Calculated properties

Within SCAN, calomel (mercury(I) chloride) is found to have a cell parameter a of 4.542 Å and a unit-cell edge length c of 10.899 Å. When HgCl (I4/mmm) is measured, a = 4.47, c = 10.88 Å.
C12H19BO4 in P-1 was studied in r2SCAN+rVV10, where its boron electric field gradient (Vzz) equals 2.90 ×10²¹ V/m², its EFG asymmetry parameter η at the B site equals 0.45, its absolute value of the nuclear quadrupole coupling constant of boron equals 2.84 MHz and its highest NQR transition frequency for B equals 1.47 MHz.
Zr3NbCo8 in Cm was studied in SCAN+rVV10 (remark: doubtful: the average over energy may be far from the value at the Fermi level itself, and can even change the other way), where its average DOS within approximately ±0.4 eV of the Fermi level equals 1.223 states/eV per atom.
ordered Ba1.5Ca0.5Ag in C2/m was studied in r2SCAN meta-GGA, where its Ca atomic magnetic moment μ(Ca) equals 0.03 μB.
Within r2SCAN+SOC, Y3ScO6 in Cmc21 is found to have a SOC-induced valence-band spin splitting of 4 meV and a SOC-induced conduction-band spin splitting of 0.00 meV.
LiAgTiO3 in C2/c was studied in HSE06 hybrid DFT, where its calculated band-gap energy equals 2.12 eV.
Within r2SCAN meta-GGA, Ba2AgGa in P21/m is found to have an unscreened intraband plasma energy of 1.38 eV, a lowest bare plasma energy over all polarisations of 0.87 eV, a lowest bulk plasmon energy of 8.01 eV, a LSPR quality factor −ε′/ε″ (λ = 633 nm) of 0.27, a solar absorptivity of the opaque material of 47 % and a fraction of daylight transmitted by a 10-nm-thick film of 38 %.
Co2UN2 in R-3m was studied in r2SCAN meta-GGA, where its volumetric mass density equals 9.34 g/cm^3, its energy relative to the most stable decomposition products equals 296 meV per atom, its cohesive energy per atom equals 5.54 eV/atom and its Fermi-level density of states equals 0.53 per eV per atom.
Within r2SCAN+rVV10, K3U2VTe6 in C2/m is found to have an electron effective mass of 4.60 m₀.
Within r2SCAN+SOC, PtS4F in P-1 is found to have an intrinsic Seebeck coefficient along the direction of highest electrical conductivity at 900 K of 329 μV K⁻¹ and a thermoelectric power of the undoped crystal along its least conducting principal axis at 900 K of -421 μV K⁻¹.
Within HSE06 hybrid DFT, tungsten diselenide in R3m is found to have a calculated energy band gap of an isolated layer of 2.02 eV.
a (001)-oriented Zr2CuZn3 surface in Pmm2 (terminated by Zn over Zr and Cu) was studied in r2SCAN meta-GGA, where its work function Φ equals 4.65 eV.
Mo3CoB3 in Cmcm was studied in r2SCAN meta-GGA, where its Im ε_inter at ħω = 3 eV equals 18 and its Im ε_inter at ħω = 5 eV equals 14.
Within r2SCAN, with independent particles, Y3RhSi3 in C2/m is found to have an imaginary part of the film's refractive index at 248 nm of 2.02 and a refractive index n of the film at 248 nm of 2.14.
Mg5Au2Ga in Pbam was studied in r2SCAN meta-GGA, where its ΔHf equals -0.39 eV/atom.
a (010)-oriented CdSnAsSb surface in Cc (d_slab = 17.9 Å) was studied in HSEsol, where its VBM depth below vacuum equals 5.07 eV.
TlGaBr3 in P21/c was studied in r2SCAN+rVV10, where its dNN(Ga–Br) equals 2.38 Å, its nearest-neighbour spacing d(Ga–Ga) equals 2.38 Å and its dNN(Tl–Br) equals 3.30 Å.
CuAlS2 (103) (I-42d) on BiGaO3 (100) (Pcca) was studied in r2SCAN+rVV10, where its interfacial work of separation equals 1.49 J/m2, its shortest interatomic distance across the interface equals 1.74 Å and its interfacial dipole shift equals 2.34 eV.
Within r2SCAN meta-GGA, Dy4RhIn in F-43m is found to have an ωp of 1.31 eV, an RMS Fermi velocity of 1.93 ×10⁵ m/s and a figure of merit ρ0λ of 60.2 ×10⁻¹⁶ Ω m².
Ca2LaScCu2Se6 in Pm was studied in HSE06 hybrid DFT, where its calculated band-gap energy equals 1.36 eV.
Within r2SCAN meta-GGA, AgGaAl4S8 in P-42m (at a temperature of 600 K) is found to have a median speed of heat-carrying phonons along the lowest-κ direction of 2.0 km/s and a median phonon lifetime (heat-carrying modes, minimum-κ direction) of 17 ps.
Within optB88-vdW, orthorhombic osmium diboride in Pmmn is found to have a B0 of 303 GPa. In experiments on it, the bulk modulus is 365 GPa.
Within r2SCAN meta-GGA, Sr2Mg3S5 in P3 is found to have a volumetric mass density of 3.09 g/cm^3, an energy relative to the most stable decomposition products of 101 meV per atom and a cohesive energy per atom of 4.24 eV/atom.
Within r2SCAN with HSE06 band edges, Li on Be's site in Be2SnSiAs4 in I-4 (site 2c at 0 0.5 0.25) is found to have a (0/-) defect level above the top of the valence band of 0.03 eV and a (0/-) defect level below the bottom of the conduction band of 1.28 eV.